Computed values

formula & space group & system & functional & remark & result & expt. \\
\hline
Ba-Pd-In compound Ba4PdIn & P21/m & - & DFT-r2SCAN & - & In quadrupolar coupling constant C_Q (absolute value) 89.0 MHz; highest zero-field quadrupole resonance frequency of the In nuclei 14.8 MHz & - \\
V-W-Rh compound VWRh6 & P4/mmm & - & DFT-r2SCAN & - & interband ε_2 at 3 eV 26; interband ε_2 at 5 eV 6.4 & - \\
V6CoPd & Pm-3 & - & SevenNet-0 (machine-learned potential) & - & longitudinal acoustic velocity (polycrystalline average) 5.690 km s⁻¹; polycrystalline transverse sound velocity 2.126 km s⁻¹; Debye temperature from elastic constants 303.5 K & - \\
Ca2ZnHfS5 (calcium zinc hafnium sulfide) & Cmc21 & - & DFT-r2SCAN & - & bulk elastic modulus 46 GPa & - \\
LiFeI4 & P-42c & - & DFT-HSE06 & - & computed minimum direct energy gap 2.27 eV; computed SOC-corrected band gap 2.05 eV & - \\
Ba-Ag-In compound BaAg5In & Pnma & - & DFT-r2SCAN & - & ΔE_f -0.21 eV atom⁻¹ & - \\
Ca-Sn-Bi compound Ca8Sn2Bi & C2/m & - & DFT-r2SCAN & - & net magnetic moment μ 0.00 Bohr magnetons per atom & - \\
SrLa3Mn4O12 (strontium lanthanum manganese oxide) & Im-3m & - & r2SCAN+U & - & highest zero-field quadrupole resonance frequency of the O nuclei 1.30 MHz & - \\
Sr2Ca5Sn3N2 & Cmmm & - & DFT-r2SCAN & - & DOS at E_F with SOC 0.15 per eV per atom & - \\
NaV3O6 & P-1 & - & r2SCAN+U & - & d_NN(V–O) 1.75 Å; d_NN(Na–O) 2.26 Å & - \\
Ca2Rh3Si5 & C2/c & - & DFT-r2SCAN & - & ΔE_f -0.84 eV atom⁻¹ & - \\
LiY2FeO6 (lithium yttrium iron oxide) & R-3 & - & r2SCAN+U & - & E_hull 56 meV/atom; crystal density 5.39 g/cm³ & - \\
Th3P4-type trizirconium tetranitride & - & evaluated at temperature T = 600 K & DFT-r2SCAN & - & κ_lat 3.8 W/(m K); κ_lat without phonon-isotope scattering 4.2 W/(m K); lattice contribution to the thermal conductivity with 100 nm grains 3.5 W/(m K); lattice contribution to the thermal diffusivity 1.1 mm²/s; volumetric specific heat at constant volume 3.45 MJ/(m³ K); mode-heat-capacity-weighted average anharmonic linewidth as a percentage of frequency 3.2 & - \\
Ba2LaZrO6 (barium lanthanum zirconium oxide) & C2/m & -1.6% [010] uniaxial strain & DFT-HSE06 & - & mean atomic volume 16.6 Å3/atom & - \\
Cu2CdB2O6 & P21/c & - & r2SCAN+U & - & Néel temperature 12 K; molecular-field ordering temperature 53 K; paramagnetic Curie temperature θ_p -12 K; magnon energy bandwidth 32 meV; highest magnon speed 3.1 km s⁻¹; min. magnon speed 1.1 km s⁻¹ & Néel temperature 9.8 K \\
Ge & Fd-3m & Zn migration by the interstitial mechanism, diamond-cubic, charge 0 & DFT-HSE06 & At the lowest form or the saddle a carrier is only weakly bound, and spreads over much of the supercell & 3D migration energy barrier E_m 0.84 eV & - \\
Ti4CN3 & Cmmm & - & DFT-r2SCAN & - & mean atomic volume 9.6 Å3/atom & - \\
NiPt2Se6 & C2/m & - & HSE06 + spin-orbit coupling & - & intrinsic conductivity normalised by the scattering time τ along the axis of highest σ at 300 K 0.55 ×10¹⁸ per Ω m s; intrinsic conductivity normalised by the scattering time τ along the axis of highest σ at 600 K 4.2 ×10¹⁸ per Ω m s; intrinsic conductivity normalised by the scattering time τ along the axis of highest σ at 900 K 9.6 ×10¹⁸ per Ω m s; σ/τ (no doping, second principal direction, T = 300 K) 0.32 ×10¹⁸ per Ω m s; σ/τ (no doping, second principal direction, T = 600 K) 3.3 ×10¹⁸ per Ω m s; σ/τ (no doping, second principal direction, T = 900 K) 8.8 ×10¹⁸ per Ω m s & - \\
Ta13Cr3 & Amm2 & neutral Cr vacancy (14-fold site), 32-atom cell & DFT-r2SCAN & - & N(E) within ~0.4 eV of E_F 1.114 states/eV per atom & - \\
GeSn6C & P3m1 & - & DFT-HSE06 & - & ΔE_f 0.52 eV atom⁻¹ & - \\
Ca2Ir3Ge (calcium iridium germanide) & R-3m & - & DFT-r2SCAN & - & Ge quadrupolar coupling constant C_Q (absolute value) 24.5 MHz; highest zero-field quadrupole resonance frequency of the Ge nuclei 4.09 MHz & - \\
LaNiGa2 & Cmcm & - & DFT-r2SCAN & - & C11 163 GPa; C12 53.0 GPa; C13 83.8 GPa; C22 126 GPa; C23 47.4 GPa; C33 138 GPa & - \\
CaGeF & R-3m & evaluated at temperature T = 600 K & DFT-r2SCAN & - & 100 × F_cubic/F_harmonic at classical thermal displacements 27; percent of heat-carrying phonon scattering due to four-phonon processes 13; coherence contribution to lattice thermal conductivity in percent 17 & - \\
K3Mg2VF9 (potassium magnesium vanadium fluoride) & P-3m1 & - & DFT-HSE06 & - & computed minimum direct energy gap 4.18 eV & - \\
Ce2USe4 & I-42d & - & r2SCAN+rVV10 & - & density of electronic states at ε_F 0.68 per eV per atom & - \\
LiMn3S4F2 & P-3m1 & +1% [11-20] uniaxial strain & r2SCAN+rVV10 & without LO-TO splitting & highest Γ-point phonon frequency 381 1/cm & - \\
PtSe2(0001) [P-3m1]/SnO2(100) [P42/mnm] stack & - & - & r2SCAN+rVV10 & - & d_min (film–substrate) 2.91 Å; interface dipole Δ -1.22 eV & - \\
SrCN2(01-12) [R-3m]/InSb(110) [F-43m] heterojunction & - & - & r2SCAN+rVV10 with HSE06 band edges & - & valence-band edge of the film above that of the substrate -1.27 eV; conduction-band edge of the film above that of the substrate 3.05 eV & - \\
Ba-Cu-Zn compound Ba3Cu2Zn & P4/mmm & - & DFT-r2SCAN & - & Zn quadrupolar coupling constant C_Q (absolute value) 0.306 MHz; highest zero-field quadrupole resonance frequency of the Zn nuclei 0.092 MHz & - \\
Hf-Zr-Rh compound HfZr5Rh6 & C2/m & - & DFT-r2SCAN & - & density of electronic states at ε_F 0.42 per eV per atom & - \\
Tl2TcI4Cl2 & C2/m & - & r2SCAN+rVV10 & - & computed VBM–CBM gap 1.01 eV & - \\
P63/mmc Zr2N2S(0001) on P63/mmc WS2(0001) & - & - & r2SCAN+rVV10 & - & work of separation (WoS) 0.36 J/m2; d_min (film–substrate) 3.17 Å; interface dipole Δ 0.02 eV & - \\